Computed values

Compound, Symmetry, Case, observed, Theory, Remark, Volume per atom [Å³/atom]
MoSn2, "Fddd, no. 70", -, -, GGA-PBEsol, -, 20.4
Fe3Ni2, "P-3m1, no. 164", -, -, EAM (force field), -, 13.4
LiBH4, Pnma, -, -, MS2, -, 8.4
Cs2IF, "P4/mmm, no. 123", -, -, GGA-PBEsol, -, 45.9
ordered Mg0.5Zn0.5Se, "P-4m2, no. 115", -, -, SCAN+rVV10, -, 24.1
Ca2Cu6FePt7O24, P-1, -, -, r²SCAN+U, -, 10.4
CsKAu2Cl8, "P-1, no. 2", 2:2 superlattice, -, HSE06, -, 32.4
Y2ScPt6Pd3, "C2/m, no. 12", "(010) biaxial strain, ε = -0.75%", -, HSE06, -, 16.5
FeNi5, "Cmmm, no. 65", -, -, r²SCAN+rVV10, -, 10.6
Cs4AuH3, "Pmmm, no. 47", -, -, GGA-PBEsol, -, 35.1
VBO3, R-3, -, VBO3 (R-3c): volume = 8.64 Å³/atom (diffraction), GGA-PBEsol, not the ground state, 8.8
Nb2W3Co4, "P-3m1, no. 164", -, -, GGA-PBEsol, doubtful: this method may have relaxed the cell to another structure than the given one, 13.8
In2SbTe3, P-3m1, -, -, rev-vdW-DF2, -, 31.0
Ga2Se2Te, Immm, -, Ga2Se2Te (I41md): volume = 28.26 Å³/atom (diffraction), HSE06, -, 25.1
Co2IrSi, "F-43m, no. 216", -, -, r²SCAN, -, 11.9
AuAgSn, Imm2, -, -, r²SCAN+SOC, -, 21.6
Mg2HfNb3N6, "C2/m, no. 12", -, -, r²SCAN, -, 10.6
In5BiSb3As, "R3m, no. 160", -, -, r²SCAN+rVV10, -, 33.9
InBi3Sb4O12, "P1, no. 1", -, -, GGA-PBEsol, -, 16.8
ZrGe2 (zirconium digermanide), "Fddd, no. 70", -, ZrGe2 (Cmcm): volume = 17.78 Å³/atom (diffraction), r²SCAN, -, 18.1
willemite-II silicon nitride, "I-43d, no. 220", -, "Si3N4 (P63/m): volume = 10.39 Å³/atom (200 K, diffraction)", r²SCAN, -, 9.5
MnPt9Ga2, "P4/mmm, no. 123", -, -, r²SCAN, -, 14.9
CaCuGa2Al, "I-4m2, no. 119", -, -, r²SCAN, -, 18.3
Ga7P2As3Sb2, R3m, -, -, HISS, -, 23.3
Pt15MoS16, I-4, -, -, r²SCAN, -, 17.4
Ni3Au2Ga2, "R-3m, no. 166", -, -, BEEF-vdW, -, 14.7
BaCu2Si, P63/mmc, -, -, PET-OMAD-S (machine-learned potential), -, 20.8
RhGa0.767In0.233, "Pm-3m, no. 221", randomly mixed alloy, -, r²SCAN, -, 14.2
Ce3Pb5Sn2, "Cmmm, no. 65", -, -, r²SCAN, -, 29.4
Ca2InMoO6, "P2_1/c, no. 14", -, -, r²SCAN+U, -, 12.4
MnFeAl2, "Fm-3m, no. 225", -, -, HSE06, -, 14.1
HP3-silicon disulfide, -, -, volume = 21.34 Å³/atom (diffraction), rSCAN, -, 22.2